First-principles data

2H-tungsten diselenide, vacancy-Ta pair (V_W–Ta_W) / HSE06 hybrid DFT (remark: Ta_W–v_W(-3) may not be converged) / E_bind for Ta_W⁻ + V_W²⁻ -> (Ta_W–V_W)³⁻ (positive means attraction) -0.44 eV
tetragonal Rh₂TiGa [I4/mmm] / r2SCAN meta-GGA / resistivity × MFP, worst axis 138 ×10⁻¹⁶ Ω m²
cubic Ag₂HfIn [Fm3̄m] / r2SCAN meta-GGA / K0 120 GPa
orthorhombic NiPd₄Al(010) slab [Cmmm], top layer 2 Pd, then NiAl / r2SCAN meta-GGA / tensile surface stress τ averaged over in-plane directions 1.9 N/m
tetragonal SnF₂ (stannous fluoride) [P4₂/mnm] / r²SCAN shifted to the HSE06 gap / no(589 nm) 1.97 / RI at 589 nm (along c) 1.94
trigonal Ta₂MoTe₂S₄ [P3m1] / r²SCAN+rVV10 / principal component of the electric field gradient at the molybdenum site -4.32 ×10²¹ V/m² / molybdenum electric field gradient (EFG) asymmetry parameter 0.00 / size of the Mo NMR quadrupolar coupling CQ 2.30 MHz / highest nuclear quadrupole resonance frequency of molybdenum 0.690 MHz
Nb(110)/Ti₆O(101̄0) stack / r²SCAN+rVV10 / work of separation 3.96 J m⁻² / minimum interfacial distance 2.46 Å / junction contact potential 1.37 eV
tetragonal Ni₂Al₃ [I4/mmm], uniaxially strained by -1.2% along [100] / N12 / atomic volume 12.1 Å^3/atom
tetragonal RbNbO₃ (rubidium niobate) [P4mm] / r2SCAN meta-GGA / static dielectric constant ε0 29.8 [expt.: RbNbO3 (Amm2): static permittivity 76 (powder, 200 K, dielectric measurement)]
orthorhombic HSF [P2₁2₁2₁] / HSE06+D3 / atomic volume 13.4 Å^3/atom
iseite (Mn₂Mo₃O₈) / HSE06 hybrid DFT / calculated Eg (direct) 2.68 eV
a-S-Si-Ag (23 at.% Si and 20 at.% Ag, balance S) / r²SCAN+rVV10 (remark: a learned potential made the glass) / dens. 3.49 g cm⁻³
hexagonal TiFe₆Ge₆ [P6/mmm] / DFT (PBEsol) / intrinsic resistivity at 300 K 130.0 μΩ·cm
Pd4As3Se5 [R3] / r2SCAN meta-GGA / modulus of rigidity 34.5 GPa / Young modulus 92.8 GPa / Poisson ratio (ν) 0.35 / mass per unit volume 7.40 g cm⁻³ / B 100 GPa / universal elastic anisotropy (AU) 0.09
cubic ZrIrPdGa [F4̄3m] / r2SCAN meta-GGA / wavelength of the dip in R(λ) 480 nm / dip reflectivity R_dip 38 %
CsDyBeTe3 [Cmcm] / r2SCAN meta-GGA / mass per unit volume 5.33 g cm⁻³ / decomposition energy ΔEd (compound minus competing phases) 16 meV per atom